Computed values

Mg2SiO4 (Fd-3m), +1% biaxial strain in the (110) plane by r2SCAN+D4 -> mean atomic volume 9.4 Å^3/atom; vs experimental value: unstrained Mg2SiO4 (Fd-3m): volume 9.36 Å³/atom (diffraction)
La4IrRh3Au2 (Cm), +1.5% uniaxial deformation along [100] by DFT-HSE06 -> mean atomic volume 23.4 Å^3/atom
Ag4O3 (I41/amd) by r2SCAN+D3(BJ) -> mean atomic volume 15.9 Å^3/atom
K2InMoF6 (Pmmn) by r2SCAN+U+rVV10 -> mean atomic volume 19.3 Å^3/atom
Na5YO4 (Immm) by r2SCAN+rVV10 -> mean atomic volume 14.1 Å^3/atom
Cu2CdGeSSe3 (Cm), 3 GPa by DFT-PBEsol -> mean atomic volume 20.9 Å^3/atom
BaNb2Ni (Amm2) by DFT-r2SCAN -> mean atomic volume 30.1 Å^3/atom